Computed values

tetradymite-type Hf2PTe2 [R-3m, No. 166] was studied in r2SCAN+D4, where its cell volume per atom equals 25.0 Å³/atom.
RuCuNb2 [P4/mmm] was studied in r2SCAN+SOC, where its cell volume per atom equals 15.6 Å³/atom.
Within PBEsol, Sc4O3S3 [P2/m, No. 10] (pressure: 8 GPa) is found to have a cell volume per atom of 14.2 Å³/atom.
CoNi2Cu2 [R-3m] was studied in r2SCAN, where its cell volume per atom equals 10.9 Å³/atom.
Within r2SCAN, CsNbMoO6 [Cc] is found to have a cell volume per atom of 15.9 Å³/atom.
Within r2SCAN+rVV10, BaSrSbO4 [P1, No. 1] is found to have a cell volume per atom of 16.5 Å³/atom.
WMo2 [Fmmm, No. 69] (+2% strain applied along the [001] axis) was studied in PET-OMat-S (machine-learned potential), where its cell volume per atom equals 16.1 Å³/atom.
K2Ta2O5 [P4/mmm, No. 123] was studied in r2SCAN, where its cell volume per atom equals 14.1 Å³/atom.
AgMnRuBr6 [P312, No. 149] was studied in r2SCAN+U+rVV10, where its cell volume per atom equals 26.7 Å³/atom.
Within r2SCAN, Ca4Cu3Zn5 [Pm] is found to have a cell volume per atom of 19.7 Å³/atom.
NaNCO [R3m, No. 160] was studied in vdW-DF2, where its cell volume per atom equals 14.3 Å³/atom. Experimentally, NaNCO (R3m) has a volume of 13.93 Å³/atom (diffraction).
Within r2SCAN, CsCl-type thorium monoantimonide is found to have a cell volume per atom of 29.1 Å³/atom. In experiments on ThSb (Fm-3m), the volume is 31.52 Å³/atom (diffraction).